rhombohedral ScLi2IO6 (space group R3), Va_Sc defect / r²SCAN with HSE06 band edges / no. of unpaired e⁻ (charge +3): 0.00 / no. of unpaired e⁻ (charge +2): 1 / no. of unpaired e⁻ (charge +1): 0.00 / no. of unpaired e⁻ (charge -2): 1 / no. of unpaired e⁻ (charge -3): 0.00
cadmium sulfide (111)A [F-43m] with a magnesium iodide (0001) [P-3m1] overlayer / r²SCAN+rVV10 / work per unit area to separate the interface into two free surfaces: 0.28 J/m^2 / shortest interatomic distance across the interface: 3.35 Å / interfacial dipole: -0.54 eV
orthorhombic MgP2 (space group Pna21) / HLE17 / electron effective mass: 0.61 m₀
γ-CuBr (space group F-43m) / r2SCAN (remark: signs depend on the cell's orientation) / piezo constant e14: 0.28 C m⁻²
V6SnGe (space group Amm2) / r2SCAN / average partial charge on vanadium by Bader partitioning: 0.40 e / average partial charge on tin by Bader partitioning: -1.16 e / average partial charge on germanium by Bader partitioning: -1.27 e
Heusler Co2MnSi, Rh_Mn defect, 1 in 8 / PBEsol / electronic density of states near the Fermi level (within about 0.4 eV): 0.469 states/eV per atom / spin polarization near E_F: 30.71 % / net magnetic moment of the simulation cell (spin only): 37.99 Bohr magnetons / highest spin moment of any atom: 2.917 Bohr magnetons
trigonal Ru3Sr5 (space group P321) / r2SCAN / ρ: 3.46 g/cm^3 / cohesive energy E_c: 3.43 eV per atom / density of states at the Fermi energy: 0.76 per eV per atom
rhombohedral OsLa6NaI12 (space group R-3) / r²SCAN+rVV10 / average phonon frequency of the Na atoms: 135 cm^-1 / average phonon frequency of the La atoms: 105 cm^-1 / average phonon frequency of the Os atoms: 106 cm^-1 / average phonon frequency of the I atoms: 69 cm^-1
monoclinic C6H16Cl2N2O3 (space group P21) / HSE06 / calculated minimum direct band gap: 6.41 eV / calculated SOC-corrected band gap: 6.40 eV
tetragonal Zr5Te4 (space group I4/m), Pd_Zr defect (12-fold site), 1 in 15 / r2SCAN / unit-cell parameter a: 10.84 Å / lattice parameter c: 3.845 Å / average distance from the impurity site to the 12 nearest atoms: 3.112 Å / relative change in volume per atom: -1.276 %
rhombohedral InAuSe2 (space group R3m) / LAK / electronic density of states near the Fermi level (within about 0.2 eV): 0.218 states/eV per atom / average Fermi velocity: 1.981 10⁵ m/s
rhombohedral KHCl2 (space group R-3m), on the lattice of KHBr2 / BEEF-vdW / elastic constant C33: 17.50 GPa / elastic constant C44: 2.52 GPa / VRH Poisson's ratio: 0.207 / polycrystalline P-wave velocity: 2.615 km/s / polycrystalline transverse sound velocity: 1.590 km/s / Debye temperature (elastic): 155.4 K
monoclinic TaNaSiO5 (space group C2/c) / r2SCAN / mean atoms-in-molecules (AIM) basin volume for Na: 8.6 Å3 / mean atoms-in-molecules (AIM) basin volume for Ta: 8.8 Å3 / mean atoms-in-molecules (AIM) basin volume for Si: 2.8 Å3 / mean atoms-in-molecules (AIM) basin volume for O: 15.5 Å3
orthorhombic SiSe2 (space group Ibam) / rev-vdW-DF2 / cell volume per atom: 27.7 A^3/atom [measured: volume = 28.28 Å³/atom (diffraction)]
Tl2Cd(TeO3)2 (space group C2/m) / r²SCAN with spin–orbit coupling / valence-band spin-splitting energy: 0.00 meV / valence-band spin-splitting strength α_v: 0.00 eV Å / conduction-electron spin splitting: 0.00 meV / k-linear conduction-band spin-splitting coefficient: 0.00 eV Å
tetragonal InAu5Ba (space group I-4m2) / r2SCAN / elastic constant C11: 121 GPa / elastic constant C12: 79.3 GPa / elastic constant C13: 63.1 GPa / elastic constant C33: 150 GPa / elastic constant C44: 14.3 GPa / elastic constant C66: 9.7 GPa